{"formula": "oxammite ((NH4)2C2O4·H2O)", "xc": "r2SCAN+rVV10 shifted to the HSE06 gap", "a-axis refractive index at 589 nm": 1.57, "n_b(589 nm)": 1.66, "RI at 589 nm (along c)": 1.47, "experimental value": "refractive index = 1.547 (at 589 nm, middle principal value), refractive index = 1.595 (at 589 nm, greatest principal value)"}
{"formula": "KSc3Cr2O8(OH)6", "sg": "R-3m, No. 166", "xc": "r2SCAN shifted to the HSE06 gap", "RI at 589 nm (polarization ⊥ c)": 1.93, "RI at 589 nm (along c)": 1.98}